Computed values

Crystal & Space group & Case & Method & Remark & Result & experimental value \\
\hline
monoclinic La$_{3}$Mg$_{3}$Ru$_{2}$ & No. 12 & - & r2SCAN & - & shear modulus 20.7 GPa; Young's modulus 53.8 GPa; Poisson ratio 0.30; density 5.56 g/cm³; hydrostatic bulk modulus 44.1 GPa; universal anisotropy index 0.64 & - \\
X1-lanthanum monosilicate & - & interstitial O (O$_\text{i}$), in the growth limit that most favours this defect & r²SCAN with HSE06 band edges & - & formation energy with Fermi level in mid gap 1.60 eV & - \\
film of Fd$\bar{3}$m MgAl$_{2}$O$_{4}$(100) on Fm$\bar{3}$m Pd(100) & - & - & r²SCAN+rVV10 & this method missed its lab check & static permittivity of the film's bulk crystal along the normal 7.88; electronic permittivity of the film's bulk crystal along the normal 2.94 & - \\
hexagonal silicon monoselenide & No. 186 & - & BEEF-vdW & - & formation energy 0.29 eV/atom & - \\
trigonal Ba$_{3}$STe$_{2}$ & No. 164 & - & PBEsol & - & mean electron effective mass 0.37 m_e & - \\
Sn5S6 & C2/m & - & HSE06 & - & calculated band gap with spin-orbit coupling 0.00 eV & - \\
tetragonal CaAg$_{2}$F$_{8}$ & No. 97 & mobile holes (h⁺) & HSE06 with spin–orbit coupling & - & Seebeck coefficient at 300 K (doping 1e+18 per cm³) 659 μV/K; Seebeck coefficient at 300 K (doping 1e+19 per cm³) 461 μV/K; Seebeck coefficient at 300 K (doping 1e+20 per cm³) 269 μV/K; Seebeck coefficient at 300 K (doping 1e+21 per cm³) 120 μV/K & - \\
tetragonal Ba$_{2}$PtAu$_{3}$Ge$_{4}$ & No. 115 & - & r2SCAN & - & states at the Fermi level 0.49 per eV per atom & - \\
trigonal Sc$_{2}$CHF & No. 156 & - & diffusion Monte Carlo on cohesion (with LDA's fixed nodes, against r²SCAN+rVV10) & - & correction by diffusion Monte Carlo to the cohesive energy -0.32 eV per atom & - \\
NaCl-type potassium bromide & - & +3% strain along the [111] axis, no transverse cell relaxation & DD-RSH-CAM & - & calculated smallest direct gap 7.562 eV & unstrained KBr (Fm-3m): band gap 7.3 eV (threshold of recombination-luminescence excitation) \\
hexagonal La$_{3}$PdGa$_{3}$Ge$_{2}$ & No. 189 & - & r2SCAN & - & field gradient Vzz (La) 5.13 ×10²¹ V/m²; field gradient's asymmetry (La) 0.66; quadrupole coupling size (La) 25.6 MHz; highest NQR line (La) 5.23 MHz; field gradient Vzz (Pd) -1.96 ×10²¹ V/m²; field gradient's asymmetry (Pd) 0.00 & - \\
triclinic AcNiPuS$_{4}$ & No. 2 & - & r2SCAN & - & mean Bader charge (Ni) 0.58 e; mean Bader charge (Ac) 2.08 e; mean Bader charge (Pu) 1.87 e; mean Bader charge (S) -1.13 e & - \\
cubic Ga$_{8}$BiAs$_{7}$ & No. 216 & - & r²SCAN+rVV10 & - & elongation of the equilibrium shape 1; flatness of the equilibrium shape 1; share of the equilibrium shape on its main form of face 84 %; mean surface energy of the equilibrium shape 0.764 J/m²; formation energy of a 5 nm particle -0.204 eV per atom; sphericity of the equilibrium shape 0.93 & - \\
KTaV2O8 & Pnma & - & r2SCAN & - & electrons per atom (filled shells, O 2p) 4.8; band centre from the valence band top (filled shells, O 2p) -1.98 eV & - \\
Si3F10 & C2 & - & HSE06 & - & net magnetic moment 0.00 μB/atom & - \\
triclinic GaS$_{2}$ (010) & No. 2 & top layer S, then S and 2 Ga & r²SCAN+rVV10 & - & surface energy 0.15 J/m2 & - \\
film of Fm$\bar{3}$m PrN(100) on Ia$\bar{3}$ Lu$_{2}$O$_{3}$(100) & - & - & r²SCAN+rVV10 with HSE06 band edges & 4f levels left out & valence offset (film less substrate) 2.59 eV; conduction offset (film less substrate) -2.71 eV & - \\
perovskite KZnF3 & Pm-3m & - & r2SCAN & - & strongest infrared line 190 cm-1; strongest infrared line's intensity 486 km/mol; total infrared intensity 1029 km/mol; highest polar longitudinal frequency 497 cm-1 & - \\
monoclinic C$_{10}$H$_{6}$Tl$_{2}$F$_{4}$N$_{4}$ & No. 12 & pressurized to 2 GPa & GLLB-SC & - & mean electron effective mass 1.89 m_e & - \\
monoclinic VSb(SeO$_{3}$)$_{4}$ & No. 14 & - & r2SCAN & - & elastic constant (C11) 62.5 GPa; elastic constant (C12) 33.1 GPa; elastic constant (C13) 32.9 GPa; elastic constant (C22) 64.8 GPa; elastic constant (C23) 33.2 GPa; elastic constant (C33) 63.9 GPa & - \\
monoclinic Ag$_{2}$HgSiSe$_{3}$Te & No. 8 & biaxial ε$_{∥}$ = -0.75%, (001) plane & PET-OMat-S (machine-learned potential) & - & lowest optical phonon at the zone centre (negative if imaginary) 23.65 cm⁻¹ & - \\
rhombohedral GdHfN$_{2}$ & No. 166 & - & r2SCAN & - & electrons per atom (filled shells, Gd 5d) 1.7; band centre from the Fermi level (filled shells, Gd 5d) -3.75 eV; electrons per atom (filled shells, Gd 4f) 7.1; band centre from the Fermi level (filled shells, Gd 4f) -4.96 eV; electrons per atom (filled shells, Hf 5d) 2.1; band centre from the Fermi level (filled shells, Hf 5d) -4.46 eV & - \\
orthorhombic Mo$_{2}$Pb$_{3}$Sb & No. 42 & - & HISS & - & lowest optical phonon at the zone centre (negative if imaginary) 75.71 cm⁻¹ & - \\
orthorhombic Mg$_{2}$In$_{2}$O$_{5}$ & No. 55 & - & r2SCAN & - & volume 11.0 Å³/atom & - \\
alpha-beryllium sulphate & - & - & HSE06 & - & calculated band gap 9.14 eV & - \\
SrAg2Sn2 & I4/mmm & - & r2SCAN & without LO-TO splitting & highest zone-center phonon frequency 167 cm-1 & - \\
tetragonal BaAu$_{2}$O$_{4}$ & No. 88 & Cl replacing O (Cl$_\text{O}$) & r²SCAN with HSE06 band edges & further charges may be stable & emission width at 300 K (hole capture at charge 0) 0.38 eV & - \\
orthorhombic CuInSnS$_{4}$ & No. 74 & - & r²SCAN shifted to the HSE06 gap & - & calculated onset above band gap 0.19 eV; onset of direct absorption at 10 per μm 2.11 eV; direct absorption at 589 nm 10 per μm; efficiency of an ideal solar cell 0.5 μm thick by direct absorption 26.6 % & - \\
monoclinic C$_{2}$H$_{4}$N$_{2}$Se$_{2}$ & No. 14 & pressurized to 0.5 GPa & r²SCAN+D3(BJ) & doubtful & hole mass (harmonic mean over directions) 1.866 m_e & - \\
tetragonal Ba$_{2}$CuN$_{2}$ (100) & No. 139 & slab thickness = 6.0 Å & r²SCAN+SOC & - & work function 2.68 eV & - \\
orthorhombic Cs$_{3}$OCl & No. 62 & mobile holes (h⁺) & r²SCAN with spin–orbit coupling & The holes are so heavy that they may hop rather than move in bands, which the calculation assumes & Seebeck coefficient at 600 K (doping 1e+18 per cm³) 840 μV/K; Seebeck coefficient at 600 K (doping 1e+19 per cm³) 641 μV/K; Seebeck coefficient at 600 K (doping 1e+20 per cm³) 443 μV/K; Seebeck coefficient at 600 K (doping 1e+21 per cm³) 245 μV/K & - \\
trigonal La$_{2}$Au$_{2}$SnSi & No. 156 & - & r2SCAN & - & unscreened plasma energy of free electrons 1.80 eV; least unscreened plasma energy over polarisations 0.88 eV; lowest plasmon 12.69 eV; sunlight absorbed by an opaque piece 48 %; daylight through a 10 nm film 32 %; width of hyperbolic range 0.00 eV & - \\